DFT (PBEsol) predicts that LaInSe2 (P21/m) has a volume per atom of 25.8 Å3/atom.
hybrid DFT (HSE06) gives O2 Sr1 (Immm, No. 71) (uniaxial strain ε = -1% along [100]) a volume per atom of 15.3 Å3/atom. In experiments on unstrained O2 Sr1 (I4/mmm), the volume is 13.76 Å³/atom (diffraction).
r²SCAN+rVV10 predicts that Rb2GaNpCl6 (P-1) has a volume per atom of 32.3 Å3/atom.
PET-OMat-S (machine-learned potential) gives B2 Ba1 O4 (R3c, No. 161) (uniaxial strain ε = -2% along [0001]) a volume per atom of 14.2 Å3/atom. In the lab, unstrained B2 Ba1 O4 (R3c) shows a volume of 13.72 Å³/atom (298 K, diffraction).
r²SCAN+U predicts that Np2O2Br5 (C2/m) has a volume per atom of 29.9 Å3/atom.
PET-OMAD-S (machine-learned potential) gives Cd2 Mg1 S3 (Immm, No. 71) a volume per atom of 19.0 Å3/atom.
PET-OMAD-S (machine-learned potential) gives MgCdSeS (Pmm2) a volume per atom of 20.0 Å3/atom.
DFT (r2SCAN) gives Cd2 Ga1 Li1 S4 (I-4, No. 82) (+3% equibiaxial strain in (001)) a volume per atom of 22.9 Å3/atom.